Computed values

| Formula | Space group | Case | Method | Remark | Energy of formation [eV per atom] | expt. |
|---|---|---|---|---|---|---|
| tetragonal Pd3AuZn4 | No. 123 | - | HSE06 | doubtful: it includes the strain energy of another functional's geometry | -0.60 | - |
| rhombohedral CeNdN2 | No. 166 | - | r2SCAN | - | -1.66 | - |
| trigonal Hg2Zn4SeTe5 | No. 156 | - | PBEsol | - | -0.32 | - |
| rhombohedral Sn4GeTe4Se | No. 160 | - | r2SCAN | - | -0.23 | - |
| Ca2GaAl2 | C2/m | - | r2SCAN | - | -0.39 | - |
| orthorhombic Ta3Ga | No. 63 | - | optB86b-vdW | - | -0.14 | - |
| monoclinic SrY2BiSe6 | No. 7 | - | r2SCAN | - | -1.69 | - |
| Cd0.743Zn0.257Se | F-43m | random alloy | r²SCAN+rVV10 | - | -0.74 | - |
| rhombohedral MgScHfTiO6 | No. 146 | - | r2SCAN | - | -3.42 | - |
| hexagonal YNi2Mg3 | No. 191 | - | r2SCAN | - | -0.09 | - |
| GaAlSTeSe | P1 | - | PBEsol | - | -0.60 | - |
| cubic Cu24Ta7PSe32 | No. 215 | - | r²SCANh | - | -0.59 | - |
| cubic ScNi | No. 221 | - | optB88-vdW | - | -0.58 | formation enthalpy -89.4 kJ/mol, or -0.4633 eV/atom (powder, direct synthesis calorimetry) |
| hexagonal HfNbN2 | No. 187 | superlattice, 1/1 stacking | r2SCAN | - | -1.54 | - |
| CoMn(PO4)2 | P21/m | - | r²SCAN+U | - | -2.11 | - |
| orthorhombic Al2Te5 | No. 36 | - | rVV10 | - | -0.30 | - |
| rhombohedral Ba2Mg16Ga | No. 160 | - | r2SCAN | - | -0.08 | - |
| orthorhombic SrMg2Pt | No. 63 | - | PBEsol | - | -0.58 | - |
| Ti3Fe4Ge2Si2 | Immm | - | r2SCAN | - | -0.45 | - |
| CuCdZn2O4 | P3m1 | - | r2SCAN | - | -1.20 | - |
| orthorhombic Ni3Sn | No. 59 | - | r2SCAN | - | -0.14 | Ni3Sn (P63/mmc): formation enthalpy -97.3 kJ/mol (298 K) |
| tetragonal CuMnSbO6 | No. 102 | - | r²SCAN+U | - | -1.42 | - |
| monoclinic C6H8Cl2N4S2 | No. 14 | - | r²SCAN+rVV10 | - | -0.22 | - |
| NbMoGa6 | P4/mmm | - | PBEsol | - | -0.24 | - |
| monoclinic Sr3Pm2PuN6 | No. 12 | - | r2SCAN | - | -1.25 | - |
| monoclinic Sr3Ca5As4 | No. 5 | - | PBEsol | - | -0.90 | - |
| tetragonal potassium tetraperoxoniobate | No. 121 | - | HSE06 | - | -1.41 | - |
| rhombohedral LaCu3 | No. 166 | - | r2SCAN | - | -0.14 | - |
| tetragonal HfPd4Au3 | No. 123 | - | r2SCAN | - | -0.51 | - |
| α-GeTe | R3m | - | r²SCAN+rVV10 | - | -0.04 | formation enthalpy -33.5 kJ/mol, or -0.174 eV/atom |
| orthorhombic MgIn2SnN4 | No. 31 | - | r²SCAN+rVV10 | - | -0.35 | - |
| rocksalt titanium carbide | - | - | PBE | - | -0.83 | formation enthalpy -179.6 kJ/mol (B1, 298 K) |